Computed values

PdRhB (space group Pmmn, #59) / r2SCAN+rVV10 / cell volume per atom 12.2 Å3/atom
GaZnAgCu (space group F-43m, #216) / r2SCAN / cell volume per atom 14.5 Å3/atom
Ta2K3AsS11 (space group Cc, #9) / B3LYP (remark: it relaxed far from the starting structure) / cell volume per atom 28.4 Å3/atom [measured: volume 24.22 Å³/atom (100 K, diffraction)]
NaHg6Tl (space group P4/mmm) / r2SCAN / cell volume per atom 26.1 Å3/atom
B3 beryllium sulfide / r2SCAN / cell volume per atom 14.5 Å3/atom
Ag3SAt (space group P21) / r2SCAN+rVV10 / cell volume per atom 24.8 Å3/atom
Ir8Fe (space group I4/mmm, #139) / r2SCAN / cell volume per atom 14.0 Å3/atom
Ga2Ni8Si (space group C2/m, #12) / r2SCAN / cell volume per atom 11.0 Å3/atom
NbNaO2 (space group P63/mmc, #194) / r2SCAN / cell volume per atom 10.9 Å3/atom [measured: volume 11.01 Å³/atom (diffraction)]
TaSe2 (space group R-3m) / optB86b-vdW / cell volume per atom 23.8 Å3/atom [measured: TaSe2 (P63/mmc): volume 21.75 Å³/atom (diffraction)]
CdLiRbSe2 (space group I-4m2, #119) / r2SCAN / cell volume per atom 27.1 Å3/atom
OsBa2P2 (space group I4/mmm, #139), 3 GPa / PBEsol / cell volume per atom 27.2 Å3/atom
monoclinic boron sulfide / RPBE (remark: it relaxed far from the starting structure) / cell volume per atom 33.4 Å3/atom [measured: volume 20.04 Å³/atom (diffraction)]
VPbO3 (space group P21/m, #11), AFM stacking of FM (010) layers / r2SCAN / cell volume per atom 14.9 Å3/atom [measured: VPbO3 (P4mm): volume 13.53 Å³/atom (300 K, diffraction)]
lanthanum tantalate (space group Pbca, #61), (001) plane strained biaxially by +1.2% / r2SCAN+SOC / cell volume per atom 14.0 Å3/atom [measured: unstrained LaTaO4 (Pbca): volume 13.66 Å³/atom (diffraction)]
PuRb2O5 (space group P4/mmm, #123) / r2SCAN / cell volume per atom 21.0 Å3/atom
InTlP2S6 (space group P21, #4) / HSE06 / cell volume per atom 27.1 Å3/atom
GaZr4N2 (space group Cmcm, #63) / r2SCAN / cell volume per atom 15.7 Å3/atom
CsKAg2O4 (space group C2) / PBEsol / cell volume per atom 22.4 Å3/atom
Am4Zr3O12 (space group P-1) / r2SCAN / cell volume per atom 14.2 Å3/atom
Mn5VNb4 (space group P4/mmm, #123) / r2SCAN / cell volume per atom 14.3 Å3/atom
IrV3TiZr (space group R3m, #160) / r2SCAN / cell volume per atom 15.7 Å3/atom
Bi4CdZnSr4 (space group Cm, #8), (001) plane strained biaxially by +3.6% / r2SCAN+rVV10 / cell volume per atom 35.0 Å3/atom
Ga2In2N3Sb (space group Amm2, #38) / PET-MAD-S 1.6 (machine-learned potential) / cell volume per atom 17.2 Å3/atom